DFT results

At the r²SCAN+rVV10 level, C₁₁H₁₁N₃O₃ (P2₁) shows an electron density of states mass of 25 m_e, an effective density of conduction states at 300 K of 3.2e+21 per cm³, a distance to the next conduction band of 0.00 eV, a hole mass of 22 m_e, a hole density of states mass of 15 m_e and an effective density of valence states at 300 K of 1.4e+21 per cm³.
At the r²SCAN + spin-orbit coupling level, holes in NaTlO2 (R-3m) (remark: The undoped crystal's own electrons and holes change the coefficient by 10 μV/K or more up to 10¹⁹ per cm³ at 900 K, and the second set's often at heavier doping and lower temperature too. Those values hang on the gap, and on giving electrons and holes the same relaxation time. r2SCAN usually makes a gap too narrow. HSE06 gives these bands a gap of 1.80 eV) shows a Seebeck coefficient at 900 K (doping 1e+18 per cm³) of 110 μV/K, a Seebeck coefficient at 900 K (doping 1e+19 per cm³) of 692 μV/K, a Seebeck coefficient at 900 K (doping 1e+20 per cm³) of 512 μV/K and a Seebeck coefficient at 900 K (doping 1e+21 per cm³) of 318 μV/K.
According to DFT (PBEsol), BaSrZr2O6 (P4/mmm) has a volume of 14.4 Å³/atom.
According to HSE03, Cu2SnS3 (Imm2) has a volume of 20.4 Å³/atom. Experiment gives Cu2SnS3 (Cc) a volume of 20.06 Å³/atom (293 K, diffraction).